Calculated properties

Crystal, Space group, Case, Functional, Remark, Result, expt.
titanium (Ti), Fm-3m, -, GGA-PBE, -, volume 17.4 Å³ per atom, Ti (P63/mmc): volume 17.66 Å³/atom (diffraction)
AuCaBaLi, Pmmn, -, GGA-PBE, -, magnetization M 0.00 μB per atom, -
Mg4Tl3Ag, Im-3m, -, LDA, doubtful: it includes the strain energy of another functional's geometry, mixing energy relative to MgTl and MgAg in the Pm-3m structure 47.98 meV atom⁻¹, -
MoTlO3, P4mm, -, r²SCAN, -, volume 16.5 Å³ per atom, -
Mo3Ni, Pm-3m, -, GGA-PBE, -, wavenumber of the lowest-lying optical phonon at the Brillouin zone centre (negative if imaginary) 179.9 cm-1, -
BiLaO4, C2/c, -, r²SCAN, -, ρ_calc 7.84 g cm⁻³; cohesive energy per atom 5.06 eV/atom, -
rhombohedral aluminium carbide, -, at a pressure of 8 GPa, GGA-PBEsol, -, volume 11.0 Å³ per atom, Al4C3 (R-3m) at ambient pressure: volume 11.42 Å³/atom (diffraction)
Cu2GeO5, P-1, -, r²SCAN+rVV10, -, volume 10.2 Å³ per atom, -